{"compound": "Mo2RuIr5Al4", "space_group": "I4/mmm", "system": "-0.8% uniaxial strain along [100]", "method": "DFT-r2SCAN", "lattice constant c [Å]": 19.90, "density [g/cm³]": 13.71, "mean distance to the nearest neighbour [Å]": 2.584, "shortest distance from Al to its first shell of neighbours [Å]": 2.532, "longest distance from Al to its first shell of neighbours [Å]": 3.040, "mean transverse strain [%]": 0.240}
{"compound": "CaRuPb2O6", "space_group": "R-3", "system": "+3% uniaxial strain along [1-100]", "method": "DFT-r2SCAN", "lattice constant c [Å]": 13.48, "density [g/cm³]": 7.772, "mean distance to the nearest neighbour [Å]": 2.069, "shortest distance from O to its first shell of neighbours [Å]": 1.918, "longest distance from O to its first shell of neighbours [Å]": 1.943, "mean transverse strain [%]": -0.954}
{"compound": "Sb₂SSe₂", "space_group": "R3m", "system": "S-site As, on 1 of 7 sublattice sites", "method": "r2SCAN+D3(BJ)", "remark": "doubtful", "lattice constant c [Å]": 28.61}
{"compound": "CdMgSTe", "space_group": "Pmm2", "system": "-1.5% (100) biaxial strain", "method": "DFT-r2SCAN", "lattice constant c [Å]": 5.972, "density [g/cm³]": 4.333, "mean distance to the nearest neighbour [Å]": 2.572, "shortest distance from S to its first shell of neighbours [Å]": 2.471, "longest distance from S to its first shell of neighbours [Å]": 2.594}
{"compound": "chalcopyrite-type zinc tin antimonide", "system": "uniaxially strained by +1.5% along [100]", "method": "DFT-r2SCAN", "lattice constant c [Å]": 12.62, "density [g/cm³]": 5.598, "mean distance to the nearest neighbour [Å]": 2.698, "shortest distance from Sn to its first shell of neighbours [Å]": 2.837, "longest distance from Sn to its first shell of neighbours [Å]": 2.839, "mean transverse strain [%]": -0.481, "experimental value": "unstrained ZnSnSb2 (chalcopyrite, I-42d): a = 6.273, c = 12.546 Å (298 K), density = 5.752 g/cm³ (X-ray)"}
{"compound": "Ga₃B₄P₇", "space_group": "I4̄m2", "system": "-3% (100) biaxial strain", "method": "DFT-r2SCAN", "lattice constant c [Å]": 34.43, "density [g/cm³]": 3.877, "mean distance to the nearest neighbour [Å]": 2.050, "shortest distance from B to its first shell of neighbours [Å]": 1.984, "longest distance from B to its first shell of neighbours [Å]": 2.041, "strain normal to the (100) plane [%]": 1.425}
{"compound": "Zr2TiAu", "space_group": "P4/mmm", "system": "+0.8% biaxial strain in the (100) plane", "method": "DFT-r2SCAN", "lattice constant c [Å]": 8.146, "density [g/cm³]": 8.783, "mean distance to the nearest neighbour [Å]": 3.011, "shortest distance from Au to its first shell of neighbours [Å]": 3.004, "longest distance from Au to its first shell of neighbours [Å]": 3.174, "strain normal to the (100) plane [%]": -0.828}
{"compound": "AgCuHgGeS₄", "space_group": "I4̄", "system": "uniaxially strained by -1% along [100]", "method": "DFT-HSE06", "lattice constant c [Å]": 11.05, "density [g/cm³]": 5.505, "mean distance to the nearest neighbour [Å]": 2.328, "shortest distance from S to its first shell of neighbours [Å]": 2.235, "longest distance from S to its first shell of neighbours [Å]": 2.581, "mean transverse strain [%]": 0.392}
{"compound": "Y2C electride", "space_group": "R-3m", "system": "-0.75% biaxial strain in the (10-10) plane", "method": "DFT-r2SCAN", "lattice constant c [Å]": 18.22, "density [g/cm³]": 4.591, "mean distance to the nearest neighbour [Å]": 2.478, "shortest distance from C to its first shell of neighbours [Å]": 2.478, "longest distance from C to its first shell of neighbours [Å]": 2.491, "strain normal to the (10-10) plane [%]": 0.349, "experimental value": "unstrained Y2C (R-3m): a = 3.616, c = 17.965 Å"}